Simulation summary

Within r²SCAN+rVV10, Sr3Ir2O9 (R-3m, #166) is found to have an enthalpy of formation of -1.94 eV atom⁻¹. Within PBE+D3(BJ), wurtzite boron monophosphide (P63mc, #186) (at 2 GPa) is found to have a volume of 11.3 Å^3/atom. When BP (F-43m) at ambient pressure is measured, the volume is 11.68 Å³/atom (diffraction). Sc5Ga2N7 (R-3m, #166) was studied in PW91, where its hole effective mass mh* harmonically averaged over directions equals 0.659 m_0. rubidium fluoroberyllate (Fd-3m, #227) was studied in DFT-PBE, where its volume equals 17.4 Å^3/atom. In the lab, Rb2BeF4 (Pnma) shows a volume of 16.21 Å³/atom (diffraction). WZ indium monoarsenide was studied in DFT-PBE, where its density equals 5.315 g/cm^3, its mean nearest-neighbour (NN) spacing equals 2.678 Å, its lattice parameter along the a axis equals 4.368 Å, its lattice parameter c equals 7.175 Å and its average As-site bond length (4 nearest neighbors) equals 2.680 Å. In the lab, it shows a = 4.274 Å (wurtzite). In the lab, InAs (F-43m) shows a density of 5.68 g/cm³ (300 K). Within the RPA on the volume (on PBEsol's orbitals), fluorite-type strontium difluoride is found to have a RPA atomic volume of 16.17 Å^3/atom. Measurements on it find a volume of 16.26 Å³/atom (diffraction). Within r²SCANh, Li2Al2SiS6 (C2, #5) is found to have an enthalpy of formation of -1.28 eV atom⁻¹. Within DFT-PBE, Ba3La3Rh11 (P3m1, #156) is found to have a density of 9.04 g/cm^3, a cohesive energy of 5.16 eV atom⁻¹ and a density of states at the Fermi level of 0.83 per eV per atom. CaMgSn2 (P4/mmm, #123) was studied in DFT-PBEsol, where its volume equals 24.6 Å^3/atom. GaAl2N2As (I-4m2, #119) was studied in PET-MAD-S 1.6 (machine-learned potential), where its C44 equals 101.7 GPa, its Poisson's ratio (Voigt–Reuss–Hill average) equals 0.297, its empirical Vickers hardness estimate equals 9.856 GPa, its longitudinal acoustic velocity (polycrystalline average) equals 7.115 km s⁻¹, its polycrystalline transverse sound velocity equals 3.823 km s⁻¹ and its θD^el equals 526.8 K. LaH3 (Fm-3m) was studied in DFT (r2SCAN), where its volume equals 10.8 Å^3/atom. Within DFT (r2SCAN), TiCrB2 (Amm2, #38) is found to have an enthalpy of formation of -0.72 eV atom⁻¹. Within MACE-MPA-0 (machine-learned potential), CaCd2 (P6/mmm) is found to have an enthalpy of formation of -0.34 eV atom⁻¹. Within DFT-PBE, Ga4Al4N5P3 (Pm, #6) (-1.5% uniaxial strain along [001]) is found to have a lattice parameter along the a axis of 4.830 Å, a cell parameter along the b axis of 3.437 Å, a lattice parameter c of 13.76 Å, a density of 3.995 g/cm^3, a mean nearest-neighbour (NN) spacing of 2.002 Å and a smallest first-neighbour distance of gallium of 1.971 Å. Within r²SCAN+rVV10, Sr2Mn2BiAs3 (Imm2, #44) is found to have an energy relative to competing phases of 6 meV per atom. Within DFT (r2SCAN), KHfF5 (C2/c, #15) is found to have a magnetization M of 0.00 μB/atom. Within DFT (r2SCAN), trilithium niobate (Cmcm, #63) is found to have a density of 3.15 g/cm^3, an energy relative to competing phases of 40 meV per atom and a cohesive energy of 5.40 eV atom⁻¹. C54 niobium disilicide (wavelength: 1550, thickness: 10) was studied in DFT-PBEsol, where its smallest principal value of ħω_p equals 3.55 eV, its reflectance at 1550 nm equals 44 %, its Q_LSP (−ε′/ε″) at 1550 nm equals 0.00, its L* value equals 78, its red–green coordinate a* equals -1 and its b* (yellowness/blueness) equals 2. BaAg2SiS4 (I222, #23) was studied in r²SCAN+rVV10, where its theoretical band gap equals 1.31 eV. In experiments on BaAg2SiS4 (I-42m), the band gap is 2.2 eV (powder, diffuse reflectance). Mg3CdZn2O6 (P3m1, #156) was studied in DFT-PBE, where its theoretical minimum vertical band gap equals 0.597 eV. Within DFT-PBE, LiPtGa2 (Fm-3m, #225) is found to have a magnetization M of 0.00 μB/atom. WICl (P-1, #2) (no spin) was studied in r²SCAN+rVV10, where its volume equals 27.4 Å^3/atom. K2PdP2 (Cmcm, #63) was studied in r²SCAN+rVV10, where its enthalpy of formation equals -0.43 eV atom⁻¹. Within PET-MAD, harmonic (on a structure that the potential relaxed and DFT didn't), CaTa3H6 (P-4m2) (element: H) is found to have a lowest Γ-point optical phonon frequency from a machine-learned potential (negative if imaginary) of 69 cm⁻¹, a highest Γ-point phonon frequency without LO-TO splitting (machine-learning potential) of 1399 cm⁻¹, a lowest phonon frequency at cell-doubling wavevectors from a machine-learning potential (negative if imaginary) of 25 cm⁻¹, a frequency of the most unstable phonon mode with a machine-learned interatomic potential (negative, or 0 if all modes are stable) of 0 cm⁻¹, an upper limit of the phonon spectrum predicted by an ML potential of 1599 cm⁻¹ and a ⟨ωph⟩ (ML potential) of 815 cm⁻¹. Within r²SCAN+rVV10, Sr2CuF6 (Cmce, #64) is found to have a density of 4.43 g/cm^3, an energy relative to competing phases of 3 meV per atom and a cohesive energy of 4.96 eV atom⁻¹. Experimentally, Sr2CuF6 (P-4b2) has a density of 4.36 g/cm³ (X-ray density, X-ray powder diffraction). scandium oxysulphide (P63/mmc, #194) was studied in DFT-PBE, where its enthalpy of formation equals -3.03 eV atom⁻¹. Experiment gives Sc2O2S (P63/mmc) a formation enthalpy of -1828 kJ/mol (hexagonal, 298 K). Within r²SCAN+rVV10, wurtzite cadmium(II) selenide (gap: G0W0, wavelength: 589, thickness: 500) is found to have a theoretical Kane energy at the minimum direct band gap of 6.68 eV. NaRhH3 (Pm-3m) was studied in DFT (r2SCAN), where its density equals 4.97 g/cm^3, its energy relative to competing phases equals -52 meV per atom, its cohesive energy equals 3.04 eV atom⁻¹ and its density of states at the Fermi level equals 0.13 per eV per atom. La9Ni2Sb3As6 (P-3m1, #164) was studied in DFT (r2SCAN), where its enthalpy of formation equals -1.54 eV atom⁻¹. Within DFT-PBEsol, Fe2Co3Pt (Cmmm, #65) (-0.8% biaxial strain in the (100) plane) is found to have a lattice parameter along the a axis of 4.126 Å, a cell parameter along the b axis of 12.06 Å, a lattice parameter c of 2.781 Å, a density of 11.60 g/cm^3, a mean nearest-neighbour (NN) spacing of 2.392 Å and a smallest first-neighbour distance of platinum of 2.488 Å. Within DFT-PBEsol, Rb2CdIn4As (P4/nmm, #129) is found to have an enthalpy of formation of -0.20 eV atom⁻¹. RbTlF2 (P4/nmm, #129) was studied in r²SCAN+rVV10, where its enthalpy of formation equals -2.35 eV atom⁻¹.